First-principles data

Fe₄ZnGa₃ [R3̄m] by PBEsol+DMFT → electronic heat capacity coefficient γ 75.968 mJ/(mol K²)
Sr3Pd6Ga2 [Im-3m] by r2SCAN → energy above hull 36 meV/atom, cohesive energy 3.94 eV/atom, states at Fermi level 0.41 per eV per atom, unenhanced Sommerfeld coefficient 10.7 mJ/(mol K²), density 7.51 g/cm³
La₆As₅Se [C2/m] by r²SCAN+rVV10 → energy above hull 0.0 meV/atom, cohesive energy 5.56 eV/atom, states at Fermi level 0.21 per eV per atom, unenhanced Sommerfeld coefficient 5.9 mJ/(mol K²), density 6.10 g/cm³
AgNi₃PdSn [R3m] by PBEsol+DMFT → electronic heat capacity coefficient γ 32.940 mJ/(mol K²)
NbMo14Cr [P4/mmm] by r2SCAN → energy above hull 42 meV/atom, cohesive energy 5.53 eV/atom, states at Fermi level 0.47 per eV per atom, unenhanced Sommerfeld coefficient 17.8 mJ/(mol K²), density 9.95 g/cm³
TaFeAl [Amm2] by r2SCAN → energy above hull 9 meV/atom, cohesive energy 5.71 eV/atom, states at Fermi level 0.48 per eV per atom, unenhanced Sommerfeld coefficient 3.42 mJ/(mol K²), density 10.23 g/cm³, formation energy with spin-orbit coupling -0.309 eV/atom
HfTiMo₂N₄ [C2/m] by PBEsol+DMFT → electronic heat capacity coefficient γ 9.488 mJ/(mol K²)
ScHf₂NiCu₂Al₃ [Amm2] by r2SCAN → energy above hull 9 meV/atom, cohesive energy 4.98 eV/atom, states at Fermi level 0.51 per eV per atom, unenhanced Sommerfeld coefficient 10.71 mJ/(mol K²), density 7.73 g/cm³, formation energy with spin-orbit coupling -0.540 eV/atom
Ni₃In (311) [Pm3̄m], 4.4 Å thick film by PBEsol+DMFT → electronic heat capacity coefficient γ 33.016 mJ/(mol K²)
HfTiAs [Pnma] by r2SCAN → energy above hull 0.0 meV/atom, cohesive energy 5.63 eV/atom, states at Fermi level 0.63 per eV per atom, unenhanced Sommerfeld coefficient 4.44 mJ/(mol K²), density 9.64 g/cm³, formation energy with spin-orbit coupling -0.995 eV/atom
ScCoPdAl [F4̄3m] by PBEsol+DMFT → electronic heat capacity coefficient γ 10.004 mJ/(mol K²)
amorphous Ga57In43 oxide by r²SCAN+rVV10 (remark: a learned potential made the glass) → vibrational entropy at 300 K 2.48 k_B per atom, zero-point energy 66.4 meV/atom
Y₂CoRu₃P₄ [C222], under biaxial strain of -1% in the (001) plane by PBEsol+DMFT → electronic heat capacity coefficient γ 20.42 mJ/(mol K²)
SrMgPt [Pnma] by r2SCAN → isochoric heat capacity (50 K) 32.4 J/(mol K), isochoric heat capacity (100 K) 54.9 J/(mol K), isochoric heat capacity (200 K) 68.4 J/(mol K), isochoric heat capacity (298 K) 71.7 J/(mol K), isochoric heat capacity (600 K) 74.1 J/(mol K), isochoric heat capacity (1000 K) 74.4 J/(mol K)
IrRu₃ [Cmmm] by PBEsol+DMFT → electronic heat capacity coefficient γ 10.280 mJ/(mol K²)
NiCu4 [I4/m], (110) surface, 11.9 Å film by PBEsol+DMFT → electronic heat capacity coefficient γ 6.470 mJ/(mol K²)
Mg2Ti2Pt3 [R3m] by r2SCAN → energy above hull 36 meV/atom, cohesive energy 5.12 eV/atom, states at Fermi level 0.03 per eV per atom, unenhanced Sommerfeld coefficient 0.49 mJ/(mol K²), density 10.25 g/cm³, formation energy with spin-orbit coupling -0.849 eV/atom
Mg₂Rh₃In [Cmmm] by PBEsol+DMFT → electronic heat capacity coefficient γ 6.048 mJ/(mol K²)
SrCa3Pt [C2] by r2SCAN → energy above hull 41 meV/atom, cohesive energy 3.22 eV/atom, states at Fermi level 0.56 per eV per atom, unenhanced Sommerfeld coefficient 6.60 mJ/(mol K²), density 3.66 g/cm³, formation energy with spin-orbit coupling -0.460 eV/atom
non-crystalline Ge₂₈As₂₁Se₅₁ by r²SCAN+rVV10 (remark: a learned potential made the glass) → vibrational entropy at 300 K 4.74 k_B per atom, zero-point energy 28.0 meV/atom
Ca₃Ir₄Sn₄ [I4̄3m] by r2SCAN → energy above hull 47 meV/atom, cohesive energy 4.90 eV/atom, states at Fermi level 0.67 per eV per atom, unenhanced Sommerfeld coefficient 17.4 mJ/(mol K²), density 8.83 g/cm³, formation energy with spin-orbit coupling -0.544 eV/atom
CuPdTe3 [P-3m1] by PET-MAD, harmonic, on a structure that the potential relaxed and DFT didn't → ratio of the lowest phonon gap's upper edge to its lower (1 if there is no gap) by a learned potential 1, zero-point energy by a learned potential 22.0 meV per atom, vibrational entropy at 298 K by a learned potential 211.0 J/(mol K)
Ti₂C [P3̄m1] by PBEsol+DMFT → electronic heat capacity coefficient γ 4.935 mJ/(mol K²)
Y3NiSn3Ge2 [P-62m] by r2SCAN → energy above hull 108 meV/atom, cohesive energy 4.47 eV/atom, states at Fermi level 0.55 per eV per atom, unenhanced Sommerfeld coefficient 11.70 mJ/(mol K²), density 6.88 g/cm³, formation energy with spin-orbit coupling -0.627 eV/atom
a-Fe₇₄Ga₅P₂₁ by r2SCAN (remark: a learned potential made the glass) → vibrational entropy at 300 K 3.45 k_B per atom, zero-point energy 39.7 meV/atom
MgAg₃Zn [C2/c] by r2SCAN → energy above hull 17 meV/atom, cohesive energy 2.46 eV/atom, states at Fermi level 0.26 per eV per atom, unenhanced Sommerfeld coefficient 3.05 mJ/(mol K²), density 8.20 g/cm³
Sr₄RhAg₃ [R3̄m] by PBEsol+DMFT → electronic heat capacity coefficient γ 9.760 mJ/(mol K²)
La₂RhZn₄Ga₃ [P4̄m2] by r2SCAN → energy above hull 78 meV/atom, cohesive energy 3.32 eV/atom, states at Fermi level 0.39 per eV per atom, unenhanced Sommerfeld coefficient 9.3 mJ/(mol K²), density 7.35 g/cm³
HfS₂ [Fd3̄m] by PBEsol → lowest optical phonon at the zone centre (negative if imaginary) 50.90 cm⁻¹, mean linear thermal expansion coefficient at 300 K 9.505 10⁻⁶/K, mean Grüneisen parameter at 300 K 0.770, heat capacity at constant pressure at 300 K 68.31 J/(mol K), entropy at 298.15 K 90.09 J/(mol K)
YFe2GeP [I4mm] by PBEsol+DMFT → electronic heat capacity coefficient γ 8.015 mJ/(mol K²)
LaAu4Ge2 [P42/mnm] by r2SCAN → energy above hull 61 meV/atom, cohesive energy 4.04 eV/atom, states at Fermi level 0.39 per eV per atom, unenhanced Sommerfeld coefficient 6.37 mJ/(mol K²), density 12.72 g/cm³, formation energy with spin-orbit coupling -0.423 eV/atom
monoclinic NiP₂ [C2/c] by r2SCAN → lowest optical phonon at the zone centre (negative if imaginary) 121.0 cm⁻¹, mean linear thermal expansion coefficient at 300 K 3.944 10⁻⁶/K, mean Grüneisen parameter at 300 K 0.518, heat capacity at constant pressure at 300 K 61.80 J/(mol K), entropy at 298.15 K 61.71 J/(mol K) [experimental value: standard entropy 73.3 J/(mol K) (298 K); NiP2 (cubic pyrite type, Pa-3): heat capacity 66.96 J/(mol K) (ceramic, 303.64 K, calorimetry with 4He cooling)]